Calculated properties

GW (G₀W₀@r2SCAN) predicts that Ba3GeO in Pnma (+3.6% shear strain between [001] and [100]) has a computed Eg (direct) of 0.614 eV. Measurements on Ba3GeO (Pnma) find an optical gap of 0.58 eV (at an unstated temperature, by diffuse reflectance, on a polycrystal).
DD-r2SCANH gives Cd4BeSe3Te2 in Imm2, orthorhombic (lattice parameters set to BeZn4Se3Te2 values) a computed Eg (direct) of 2.286 eV.
r2SCAN+D4 predicts that alpha-carbon tetrafluoride (at a pressure of 3 GPa) has a computed Eg (direct) of 11.08 eV.
hybrid DFT (HSE06) predicts that B3 magnesium selenide (+1.2% isotropic strain within the (001) plane) has a computed Eg (direct) of 3.559 eV. In the lab, unstrained MgSe (zinc blende, F-43m) shows a band gap of 4.05 eV (300 K).
r2SCAN+rVV10 gives C10H14MgN4O8 in P-1 (at 1 GPa) a computed Eg (direct) of 3.483 eV.
TASK predicts that cesium silver bismuth bromide double perovskite has a computed Eg (direct) of 3.283 eV. When Cs2AgBiBr6 (Fm-3m) is measured, the smallest direct gap is 2.5 eV (film, optical absorption).
SG4 predicts that MoW3Se8 in P-6m2, hexagonal has a computed Eg (direct) of 1.232 eV.
GLLB-SC predicts that AuZnRbTe2 in Cmme, orthorhombic has a computed Eg (direct) of 2.924 eV.